First-principles data

PBEsol+DMFT run on NbSeS (R3m), superlattice with 1/1 periodicity finished: electronic heat capacity coefficient γ = 7.908 mJ/(mol K²)
PBEsol+DMFT run on HfCoGa5 (P4/mmm) finished: electronic heat capacity coefficient γ = 6.111 mJ/(mol K²)
r2SCAN meta-GGA run on Hf2NiGe2 (C2/m) finished: energy above hull = 24 meV/atom, cohesive energy = 5.76 eV/atom, states at Fermi level = 0.52 per eV per atom, unenhanced Sommerfeld coefficient = 6.10 mJ/(mol K²), density = 11.4 g/cm³, formation energy with spin-orbit coupling = -0.734 eV/atom
r2SCAN meta-GGA run on α-tin monosulfide (SnS), under 3 GPa finished: lowest optical phonon at the zone centre (negative if imaginary) = 43.08 cm⁻¹, mean linear thermal expansion coefficient at 300 K = 9.351 10⁻⁶/K, mean Grüneisen parameter at 300 K = 0.721, heat capacity at constant pressure at 300 K = 47.44 J/(mol K), entropy at 298.15 K = 74.30 J/(mol K) [lab value: SnS (B29, Pnma) at ambient pressure: heat capacity 49.3 J/(mol K) (298.15 K); SnS (Pnma) at ambient pressure: standard entropy 77 J/(mol K) (298.15 K, evaluated compilation); SnS (α, Pnma) at ambient pressure: linear thermal expansion coefficient 14.1 10⁻⁶/K (300 K, average over axes)]
r2SCAN meta-GGA run on NbMoSi (Pnma) finished: energy above hull = 56 meV/atom, cohesive energy = 6.11 eV/atom, states at Fermi level = 0.67 per eV per atom, unenhanced Sommerfeld coefficient = 4.74 mJ/(mol K²), density = 7.76 g/cm³
r²SCAN+rVV10 run on a-Si22.3O55.6Li22.1 (remark: a learned potential made the glass) finished: vibrational entropy at 300 K = 1.80 k_B per atom, zero-point energy = 93.3 meV/atom
r2SCAN meta-GGA run on La2O2(SeO4) (C2/c) finished: isochoric heat capacity (50 K) = 36.0 J/(mol K), isochoric heat capacity (100 K) = 86.4 J/(mol K), isochoric heat capacity (200 K) = 144.9 J/(mol K), isochoric heat capacity (298 K) = 174.6 J/(mol K), isochoric heat capacity (600 K) = 207.9 J/(mol K), isochoric heat capacity (1000 K) = 217.8 J/(mol K)
r2SCAN meta-GGA run on FePd6Au2 (C2/m) finished: energy above hull = 19 meV/atom, cohesive energy = 4.12 eV/atom, states at Fermi level = 0.56 per eV per atom, unenhanced Sommerfeld coefficient = 11.88 mJ/(mol K²), density = 13.17 g/cm³, formation energy with spin-orbit coupling = -0.119 eV/atom